According to r2SCAN+U, BaMnVF7 (space group C2/c, monoclinic) has a computed bandgap energy of 1.78 eV.
At the r2SCAN level, Pb8Sn2SeS5Te4 (space group Amm2, orthorhombic) shows a computed bandgap energy of 0.59 eV.
According to r2SCAN+U, TlNiF6 (space group P-1) has a computed bandgap energy of 1.12 eV.
At the PBEsol level, Au2CuBi (space group Fm-3m) shows a computed bandgap energy of 0.00 eV.
At the HSE06 level, BaBe3O4 (space group P-62c) shows a computed bandgap energy of 5.88 eV.
According to HSE06, the (101) surface of Ta4WMn5 (space group P4/mmm, tetragonal) (film 11.8 angstroms in thickness) has a computed bandgap energy of 0.00 eV.
According to HSE06, Li2CuTaS4 (space group Pmn21, orthorhombic) has a computed bandgap energy of 2.75 eV.
At the rVV10 level, a nanosheet of HfTaSe2Te2 (space group C2/m, monoclinic) (2L) shows a computed bandgap energy of 0.00 eV.
At the r2SCAN+rVV10 level, Cr2Se3S (space group P3m1, trigonal) shows a computed bandgap energy of 0.27 eV.
At the HSE06 level, Zn4MnO5 (space group P3m1, trigonal) shows a computed bandgap energy of 1.45 eV.
According to r2SCAN, Ti3GaC (space group Cmcm, orthorhombic) has a computed bandgap energy of 0.00 eV.
At the HSE06 level, the (10-11) surface of Sn4SbP2 (space group R-3m) (10.5 Å film) shows a computed bandgap energy of 0.00 eV.
At the HISS level, half-Heusler CoNbSb (constrained to the CoZnSb lattice) shows a computed bandgap energy of 0.00 eV.
According to GW (G0W0@r2SCAN), Al2Ga2P3As (space group Fmm2, orthorhombic) has a computed bandgap energy of 2.28 eV.
At the r2SCAN+rVV10 level, Cu3(SeO3)2Cl2 (space group C2/m) shows a computed bandgap energy of 1.00 eV.
At the HSE12s level, Cs2CdAsH (space group P21/m, monoclinic) shows a computed bandgap energy of 2.00 eV.
At the HSE06 level, AgCuGa2Se4 (space group I-42m, tetragonal) (constrained to the AgCuAl2Se4 lattice) shows a computed bandgap energy of 0.90 eV.
At the HSE06 level, FrB3H8 (space group Cmcm, orthorhombic) shows a computed bandgap energy of 7.11 eV.
At the HSE06 level, EuOsO4 (space group P-1, triclinic) shows a computed bandgap energy of 1.41 eV.
According to r2SCAN, CuP4O11 (space group P-1, triclinic) has a computed bandgap energy of 1.48 eV.
At the r2SCAN+rVV10 level, Sc2GeO5 (space group Cmc21, orthorhombic) shows a computed bandgap energy of 4.07 eV.
According to HSE06, Bi2O3(SeO4) (space group P1, triclinic) has a computed bandgap energy of 1.66 eV.
At the HSE06 level, C13H11N3O5 (space group P21, monoclinic) shows a computed bandgap energy of 3.27 eV.
According to HSE06, MgCo5MnO12 (space group P1) has a computed bandgap energy of 2.44 eV.
At the r2SCANh level, La4Y2O9 (space group C2/m) shows a computed bandgap energy of 4.75 eV.
According to TPSSh, Hg2Cd3S4Se (space group R3m, rhombohedral) has a computed bandgap energy of 0.63 eV.
At the LDA level, Zr2Pt3In2 (space group R-3m, rhombohedral) shows a computed bandgap energy of 0.00 eV.
According to HSE06, Y2Zr2O5S2 (space group I4/mmm, tetragonal) has a computed bandgap energy of 3.38 eV.
At the HSE06 level, ErPdP (space group Pnma) (remark: 4f levels left out) shows a computed bandgap energy of 0.00 eV.
According to DD-RSH-CAM, Y3GaO6 (space group Cmc21, orthorhombic) (2.5 GPa) has a computed bandgap energy of 6.78 eV. When Y3GaO6 (Cmc21) at ambient pressure is measured, the band gap is 5.49 eV (powder, UV-visible absorption).
At the HSE06 level, ZnAl4As4S (space group R3m, rhombohedral) ((0001) biaxial strain, ε = -1.2%) shows a computed bandgap energy of 2.02 eV.
According to r2SCAN, Ni2F5 (space group C2/c) has a computed bandgap energy of 0.00 eV.